Simulation summary

Cs2HgBe2I6 (No. 2) by r2SCAN+rVV10 → volume 41 Å³/atom
Cs2LaSb4O12F (No. 148) by r2SCAN+rVV10 → volume 17 Å³/atom
Ca2ZrO3 (Pm) by DFT (r2SCAN) → volume 14 Å³/atom
C5H10N2S5 (No. 2) by r2SCAN+rVV10 → volume 12 Å³/atom; vs experimental value: volume 12.41 Å³/atom (293 K, diffraction)
ZnBeSe2 (No. 122) by r2SCAN+rVV10 → volume 20 Å³/atom
Nb2Pt3 (No. 139) by DFT-PBEsol → volume 16 Å³/atom
Na2GaBS4 (No. 82) by DFT (r2SCAN) → volume 20 Å³/atom
CoFeRh4S8 (No. 216) by DFT (r2SCAN) → volume 17 Å³/atom
SrMg2Zr2O7 (Imm2) by MACE-MPA-0 (machine-learned potential) → volume 13 Å³/atom
Sn3SeTe2 (No. 139) by MS-B86bl → volume 30 Å³/atom
strontium disulfide (SrS2) (No. 140) by PET-MAD-S 1.6 (machine-learned potential) → volume 24 Å³/atom
Hf2Ge2TiO10 (No. 160) by DFT (r2SCAN) → volume 10 Å³/atom
Pt2IrO6 (No. 136) by DFT (r2SCAN) → volume 11 Å³/atom
MnFe2Ni (No. 123), pressurized to 2.5 GPa by DFT-PBEsol (remark: doubtful) → volume 11 Å³/atom
Ta2ZnGa2Al3 (No. 115) by DFT (r2SCAN) → volume 16 Å³/atom
In4C3 (No. 166) by PET-MAD-S 1.6 (machine-learned potential) → volume 17 Å³/atom